{"formula": "InCuSiSe₄", "sg": "I4̄", "xc": "TPSS", "heat of formation [eV/atom]": -0.42}
{"formula": "CuNi₂", "sg": "I4/mmm", "xc": "r2SCAN+SOC", "Ni orbital magnetic moment (spin quantization axis along c) [Bohr magnetons]": 0.044, "Ni orbital magnetic moment (spin quantization axis along a) [Bohr magnetons]": 0.052}
{"formula": "Mg3Zn", "sg": "Cmcm", "xc": "r2SCAN meta-GGA", "optical dielectric constant (real part, 633 nm)": -35, "imaginary part of the dielectric function at 633 nm": 20}
{"formula": "SbAs₃Te₆", "sg": "P2₁/m", "case": "+1.2% equibiaxial strain in (001)", "xc": "HSE06 hybrid DFT", "cell volume per atom [Å3/atom]": 32.4}
{"formula": "KHf2(PO4)3", "sg": "R-3c", "xc": "r2SCAN meta-GGA", "principal EFG component Vzz at the K site [×10²¹ V/m²]": -2.91, "asymmetry parameter η of the K EFG tensor": 0.00, "absolute value of the nuclear quadrupole coupling constant of potassium [MHz]": 4.25, "highest NQR transition frequency for K [MHz]": 2.12, "principal EFG component Vzz at the Hf site [×10²¹ V/m²]": -4.31, "asymmetry parameter η of the Hf EFG tensor": 0.00}
{"formula": "BiSc₄Sb₂", "sg": "I4̄2d", "xc": "r2SCAN meta-GGA", "mean-field critical temperature [K]": 761, "asymptotic Curie temperature [K]": 761, "bandwidth of spin-wave excitations [meV]": 863}
{"formula": "SnPbTe₂", "sg": "P4/mmm", "xc": "rev-vdW-DF2", "cell volume per atom [Å3/atom]": 34.8}
{"formula": "sphalerite-type CdSe", "xc": "revPBE+D3", "bulk modulus B0 [GPa]": 51, "observed": "CdSe (P63mc): bulk modulus = 53.2 GPa (ultrasonics)"}
{"formula": "CaSb₂S₄", "sg": "C2", "xc": "r2SCAN+rVV10", "elastic stiffness constant C44 [GPa]": 1.5, "elastic stiffness constant C55 [GPa]": 25.5, "elastic stiffness constant C66 [GPa]": 5.3, "elastic stiffness constant C15 [GPa]": 1.8, "elastic stiffness constant C25 [GPa]": 0.5, "elastic stiffness constant C35 [GPa]": 2.3}
{"formula": "Pt₁₂Pd₃Fe", "sg": "P4/mmm", "xc": "r2SCAN meta-GGA", "average QTAIM charge of Fe [e]": 1.06, "average QTAIM charge of Pd [e]": 0.18, "average QTAIM charge of Pt [e]": -0.13}
{"formula": "Fm3̄m ScS(100)/P2₁3 PdGa(100) junction", "xc": "r2SCAN+rVV10", "interfacial work of separation [J m-2]": 1.32, "shortest film–substrate distance [Å]": 2.53, "contact potential difference [eV]": -1.73}
{"formula": "EuLi₂GeO₄", "sg": "I4̄2m", "xc": "r2SCAN shifted to the HSE06 gap", "long-wavelength refractive index": 1.84, "high-frequency relative permittivity": 3.38, "n(589 nm)": 1.97, "long-wavelength Δn": 0.039, "birefringence (λ = 589 nm)": 0.053, "direct absorption onset at α = 1 μm⁻¹ [eV]": 2.26}
{"formula": "rhombohedral Co₇Gd₂", "xc": "r2SCAN meta-GGA", "ε2 at 3 eV excluding the intraband (Drude) term": 15, "ε2 at 5 eV excluding the intraband (Drude) term": 7.1}
{"formula": "monolayer GaSe stacked on monolayer GeH", "xc": "r2SCAN+rVV10 with HSE06 band edges", "remark": "this method failed a lab check: barrier for holes", "band offset VBM(GeH) − VBM(GaSe) [eV]": 1.221}
{"formula": "Ta₀.₇₂Hf₀.₁₅Zr₀.₁₃O₂.₃₆ glass", "xc": "r2SCAN+rVV10", "remark": "a learned potential made the glass; this method failed its lab check; its conductivities tend to be low", "AF thermal conductivity at room temperature [W/(m·K)]": 0.731, "thermal diffusivity D at room temperature [mm²/s]": 0.319}
{"formula": "Rh₄MgLa₂Sb₃", "sg": "P4̄m2", "xc": "r2SCAN meta-GGA", "cell volume per atom [Å3/atom]": 21.2}
{"formula": "Ag₅Y₄La", "sg": "P4/mmm", "xc": "r2SCAN meta-GGA", "lightness in the CIE L*a*b* color space": 71, "a* value": 10, "b* coordinate in CIELAB colour space": 1, "C* value in CIELAB color space": 10}
{"formula": "PaI₄", "sg": "C2/c", "xc": "HSE06 hybrid DFT", "calculated Eg (direct) [eV]": 2.87}
{"formula": "L12 Pt₃Mn", "sg": "Pm3̄m", "xc": "r2SCAN meta-GGA", "highest magnetic moment on any atom [Bohr magnetons]": 4.06, "μ0M [T]": 0.89, "abs(P(EF)) [%]": 22, "energy change from FM to the most stable non-FM ordering [meV per magnetic atom]": 29.5, "observed": "ordered moment = 3.6 μB (for Mn, 77 K, neutron diffraction with magnetization), saturation magnetisation = 0.5 T (AuCu3 type, 293 K)"}
{"formula": "TaTiCSe₂", "sg": "P3m1", "xc": "BEEF-vdW", "minimum optical phonon frequency ω_min at the Γ point (imaginary modes negative) [cm^-1]": 94.47}
{"formula": "U₂MgK₂Te₆", "sg": "C2/m", "xc": "r2SCAN+rVV10", "principal EFG component Vzz at the K site [×10²¹ V/m²]": -0.99, "asymmetry parameter η of the K EFG tensor": 0.02, "absolute value of the nuclear quadrupole coupling constant of potassium [MHz]": 1.44, "highest NQR transition frequency for K [MHz]": 0.721, "principal EFG component Vzz at the Mg site [×10²¹ V/m²]": -0.12, "asymmetry parameter η of the Mg EFG tensor": 0.40}
{"formula": "ScSr₃P₃", "sg": "P2₁/c", "case": "La_Sr center, 4e position (0.4, 0.23, 0.92), grown under conditions most conducive to this defect", "xc": "r2SCAN+rVV10 with HSE06 band edges", "formation energy in the +1 charge state with the Fermi level at the valence band maximum [eV]": -0.84}
{"formula": "AgPtPd₆", "sg": "P4/mmm", "xc": "r2SCAN meta-GGA", "Pd-projected spin moment magnitude from a calculation with spin-orbit coupling [Bohr magnetons]": 0.29, "Pt-projected spin moment magnitude from a calculation with spin-orbit coupling [Bohr magnetons]": 0.37, "spin contribution to the total magnetic moment with SOC [μB per formula unit]": 2.00}
{"formula": "Ag₂IF·H₂O", "sg": "P2₁", "xc": "r2SCAN+SOC", "thermoelectric power of the undoped crystal at 900 K [μV/K]": -599}
{"formula": "Cu₂PdZr₃", "sg": "P4/mmm", "xc": "r2SCAN meta-GGA", "average QTAIM charge of Zr [e]": 1.34, "average QTAIM charge of Pd [e]": -1.52, "average QTAIM charge of Cu [e]": -1.25}
{"formula": "Rb4In2Te5", "sg": "P-1", "xc": "HSE06 hybrid DFT", "calculated energy gap [eV]": 2.20}
{"formula": "LiBa2UTe5", "sg": "Cmc21", "xc": "r2SCAN+rVV10", "principal EFG component Vzz at the Li site [×10²¹ V/m²]": 0.109, "asymmetry parameter η of the Li EFG tensor": 0.57, "absolute value of the nuclear quadrupole coupling constant of lithium [MHz]": 0.105, "highest NQR transition frequency for Li [MHz]": 0.055}
{"formula": "Rh₃LaSi₇", "sg": "R3̄c", "xc": "r2SCAN meta-GGA", "optical dielectric constant (real part, 633 nm)": 17, "imaginary part of the dielectric function at 633 nm": 18}
{"formula": "YPdZnIn", "sg": "F-43m", "xc": "r2SCAN meta-GGA", "unscreened Drude plasma energy [eV]": 5.03, "lowest plasmon energy [eV]": 12.79, "localised surface plasmon Q factor (−ε1/ε2) for 633 nm light": 0.88, "total solar absorptance of an opaque surface [%]": 40, "luminous transmittance of a 10 nm thick film [%]": 39, "average interband ε₂ between 800 and 2500 nm": 28}
{"formula": "NH4HPO3F", "sg": "P-1", "xc": "HSE06 hybrid DFT", "calculated Eg (direct) [eV]": 7.61, "calculated band gap including spin-orbit coupling [eV]": 7.52}
{"formula": "TiRhPtAu", "sg": "Pmmm", "xc": "r2SCAN+SOC", "Fermi-surface average of vF [10⁵ m/s]": 2.673}
{"formula": "NaBe2(BO3)F2", "sg": "C2", "xc": "r2SCAN meta-GGA", "remark": "has imaginary modes; without LO-TO splitting", "ω_max(Γ) [cm^-1]": 1424}